{"compound": "K₂Ni(NO₃)₄", "space_group": "Cc", "method": "r2SCAN+U", "K 3p PDOS per atom integrated over occupied states": 6.0, "centre of gravity of the occupied K 3p states with respect to the top of the valence band [eV]": -11.39, "Ni 3d PDOS per atom integrated over occupied states": 8.2, "centre of gravity of the occupied Ni 3d states with respect to the top of the valence band [eV]": -2.70, "N 2p PDOS per atom integrated over occupied states": 1.8, "centre of gravity of the occupied N 2p states with respect to the top of the valence band [eV]": -7.99}
{"compound": "Au₅As", "space_group": "P4/mmm", "method": "r2SCAN", "shortest As–As bond length [Å]": 2.87, "shortest Au–Au bond length [Å]": 2.87}
{"compound": "MgPt₆Cu", "space_group": "Fm3̄m", "method": "rSCAN", "calculated energy band gap [eV]": 0.0}
{"compound": "Ca₃Rh₂Ge₇", "space_group": "Cmmm", "method": "r2SCAN", "(ρλ)_max (worst transport axis) [×10⁻¹⁶ Ω m²]": 48.3}
{"compound": "BaGa₂Si₂O₈", "space_group": "C2/c", "system": "Ga-on-Si antisite defect, crystallographic site 8f, atomic coordinates (0.14, 0.07, 0.9)", "method": "r2SCAN with HSE06 band edges", "ZPL of the conduction-band-to-defect transition (initial charge state 0) [eV]": 4.03, "lattice reorganization energy λ (e⁻ capture, initial q = 0) [eV]": 1.31, "average vibrational quantum for electron capture by a centre of charge 0 [meV]": 57, "lower-bound Huang-Rhys factor for capture of an electron by the defect with charge 0": 23.1, "classical ΔEb for nonradiative electron capture at charge 0 [eV]": 1.41, "peak emission energy Eem for electron capture at charge 0 (if radiative) [eV]": 2.72}
{"compound": "Li₄MnCr₃(PO₄)₄", "space_group": "Pm", "method": "r2SCAN+U", "dNN(P–O) [Å]": 1.53, "dNN(Cr–O) [Å]": 2.02, "dNN(Li–O) [Å]": 2.10, "dNN(Mn–O) [Å]": 2.11}
{"compound": "ScMgZr", "space_group": "P4/nmm", "method": "r2SCAN", "Sc 3d PDOS per atom integrated over occupied states": 1.8, "centroid of the occupied Sc 3d PDOS (EF = 0) [eV]": -0.84, "Zr 4d PDOS per atom integrated over occupied states": 3.4, "centroid of the occupied Zr 4d PDOS (EF = 0) [eV]": -1.07}
{"compound": "SrSeO₄", "space_group": "I4₁/a", "system": "(001)-plane biaxial strain: -1.5%", "method": "r2SCAN", "volume [Å3/atom]": 14, "lab value": "unstrained SrSeO4 (P21/c): volume 14.52 Å³/atom (diffraction)"}
{"compound": "HfTi2N", "space_group": "Cmmm", "system": "(110) surface, ending in Ti over N", "method": "r2SCAN", "vacuum work function [eV]": 3.1}
{"compound": "Ti₃O₃N₂", "space_group": "Cmcm", "method": "r2SCAN", "compression modulus [GPa]": 198}
{"compound": "Ca₉Sn₃O₂", "space_group": "P3̄m1", "system": "(011̄2) surface plane, half a layer of Ca termination above Ca₃Sn₃O₂", "method": "r2SCAN", "calculated surface bandgap Eg [eV]": 0.32}
{"compound": "Y₅Zn₂Te", "space_group": "I4/mcm", "method": "r2SCAN", "modulus of rigidity [GPa]": 33.2, "Young's modulus E [GPa]": 83.1, "Poisson ratio": 0.25, "D_calc [g/cc]": 5.53, "bulk modulus B [GPa]": 56.0, "Ranganathan–Ostoja-Starzewski anisotropy index": 0.18}
{"compound": "Tl₂FeCl₄", "space_group": "P2₁", "method": "r2SCAN+U+rVV10", "electron effective mass at 6° from the normal to the ab plane [m_e]": 30}
{"compound": "ScPdSn", "space_group": "P6̄2c", "method": "r2SCAN", "dNN(Pd–Sn) [Å]": 2.73, "dNN(Sc–Pd) [Å]": 2.86}
{"compound": "Sr₂Cu₂O₃", "space_group": "Fdd2", "method": "r2SCAN", "calculated energy band gap [eV]": 2.6}
{"compound": "Ba₃Sn₂Sb₄", "space_group": "C2/c", "method": "r2SCAN+rVV10", "E(VB) − E(VB−1) [eV]": 0.30}
{"compound": "BaH₂", "space_group": "P6₃/mmc", "method": "r2SCAN", "energy above hull (E_hull) [meV atom⁻¹]": 20, "cohesive energy of the solid [eV per atom]": 2.85, "D_calc [g/cc]": 4.52, "lab value": "BaH2 (distorted PbCl2 type, Pnma): density 4.15 g/cm³"}
{"compound": "Ag₂Al", "space_group": "P6̄2m", "method": "r2SCAN", "modulus of rigidity [GPa]": 40.2, "Young's modulus E [GPa]": 107, "Poisson ratio": 0.34, "D_calc [g/cc]": 8.17, "bulk modulus B [GPa]": 109, "Ranganathan–Ostoja-Starzewski anisotropy index": 0.34, "lab value": "Ag2Al (Mg type (hP2), P63/mmc): density 8.12 g/cm³"}
{"compound": "tetragonal La₂O₂Te(101) on an orthorhombic Pb₃O₄(110) substrate", "method": "r2SCAN+rVV10", "work per unit area to separate the interface into two free surfaces [J m-2]": 0.69, "closest atomic contact across the interface [Å]": 2.46, "potential step due to the interface dipole [eV]": -1.16}
{"compound": "AgAlSeS", "space_group": "Cc", "method": "r2SCAN with HSE06 band edges", "p-type pinning level above the valence band edge [eV]": 0.02, "n-type doping limit below the CBM [eV]": 0.96}
{"compound": "TiTa₄S₈", "space_group": "P6₃/mmc", "method": "r2SCAN", "logarithmic volume derivative of the magnetic moment": 6.56, "bulk modulus B [GPa]": 77.2}
{"compound": "SrIr5Zn7", "space_group": "Imm2", "method": "r2SCAN", "energy width ΔE of the hyperbolic window [eV]": 0.00, "interband ε2 averaged over 800–2500 nm": 49}
{"compound": "In₄PAsSb₂", "space_group": "Pmm2", "system": "at a pressure of 6 GPa", "method": "PET-OMat-S (machine-learned potential)", "lowest zone-centre optic mode frequency (negative when imaginary) [cm^-1]": 14.34}
{"compound": "PtSeS", "space_group": "R-3m", "method": "r2SCAN+rVV10 shifted to the HSE06 gap", "real part of the refractive index at 589 nm with the electric field perpendicular to c": 5.25, "refractive index along the c axis at 589 nm": 4.03}
{"compound": "SrFeO₄", "space_group": "I4₁/amd", "method": "r2SCAN", "maximum magnetic moment on an individual atom [μ_B]": 1.24, "magnetisation μ0M [T]": 0.00, "ferromagnetic stabilization energy relative to the lowest competing magnetic order [meV per magnetic atom]": -16}
{"compound": "C₁₀H₂₁Cl₂N₃OPt", "space_group": "P1̄", "method": "r2SCAN+rVV10", "energy above hull (E_hull) [meV atom⁻¹]": 143, "cohesive energy of the solid [eV per atom]": 4.27, "D_calc [g/cc]": 2.29, "SOC-corrected formation energy [eV per atom]": -0.270}
{"compound": "ScSbS₃", "space_group": "P2₁/m", "system": "at a temperature of 600 K", "method": "r2SCAN+rVV10", "lattice thermal conductivity along the a axis within a single 100 nm grain [W m-1 K-1]": 1.9, "lattice thermal conductivity along the b axis within a single 100 nm grain [W m-1 K-1]": 3.3, "c-axis lattice thermal conductivity of a single 100 nm grain [W m-1 K-1]": 0.46}
{"compound": "AgCoPdO₄", "space_group": "Imma", "system": "at a temperature of 600 K", "method": "r2SCAN+U", "50% thermal conductivity accumulation frequency at 100 nm grain size [cm^-1]": 167, "90% thermal conductivity accumulation frequency at 100 nm grain size [cm^-1]": 339}
{"compound": "SrIrRhO₆", "space_group": "P312", "method": "PBEsol", "compression modulus [GPa]": 96}
{"compound": "MgAgGa4", "space_group": "P2/m", "method": "r2SCAN", "ε2 at 0.5 eV excluding the intraband (Drude) term": 131, "ε2 at 0.75 eV excluding the intraband (Drude) term": 79, "ε2 at 1 eV excluding the intraband (Drude) term": 59, "ε2 at 1.25 eV excluding the intraband (Drude) term": 45, "ε2 at 1.5 eV excluding the intraband (Drude) term": 36, "ε2 at 2 eV excluding the intraband (Drude) term": 25}
{"compound": "Hf3WN6", "space_group": "P1", "method": "r2SCAN", "D_calc [g/cc]": 10.85, "E_hull (compound itself excluded from the hull) [meV atom⁻¹]": 8, "cohesive energy of the solid [eV per atom]": 7.05}
{"compound": "Ga₂SnTe", "space_group": "I4̄2d", "method": "r2SCAN+rVV10", "lattice thermal conductivity along the a axis at 300 K from the Boltzmann transport equation with r2SCAN [W m-1 K-1]": 9.73, "κ_lat,b (300 K, BTE, r2SCAN) [W m-1 K-1]": 9.73, "κL,c(300 K) from DFT (r2SCAN) + phonon BTE [W m-1 K-1]": 8.47, "MFP below which phonons contribute 50% of κ_lat at 300 K (r²SCAN, BTE) [nm]": 141.7, "directionally averaged lattice thermal conductivity κl at 300 K for a monoisotopic composition (Peierls–Boltzmann equation, r2SCAN) [W m-1 K-1]": 9.48, "τ_4ph⁻¹/τ_tot⁻¹ for heat-carrying modes (r2SCAN-BTE, T = 300 K) [%]": 13.5}